crystal  space group  method  average linear CTE at 300 K [ppm/°C]  Grüneisen γ(300 K)  constant-pressure heat capacity (Cp) at 300 K [J/(mol K)]  entropy S at T = 298.15 K [J/(mol K)]  lab value
cubic Al4OsCo3  Im-3m  GGA-PBEsol  8.347  1.710  177.52  183.76  -
rock-salt LiCl  -  GGA-PBEsol  40.91  1.853  48.98  57.46  linear thermal expansion coefficient 44 10⁻⁶/K, Grüneisen parameter 1.639 (rock salt, 300 K), heat capacity 48 J/(mol K) (298.15 K, evaluated compilation), standard entropy 59.33 J/(mol K) (298.15 K)
HfTa3C4  Pm-3m  GGA-PBEsol  5.178  1.842  148.96  158.24  -
rock-salt NaF  Fm-3m  DFT-LDA  26.56  1.538  46.02  47.58  linear thermal expansion coefficient 36 10⁻⁶/K (293 K), Grüneisen parameter 1.51 (298 K), heat capacity 46.82 J/(mol K) (rock salt (B1), 298 K), standard entropy 51.21 J/(mol K) (298 K)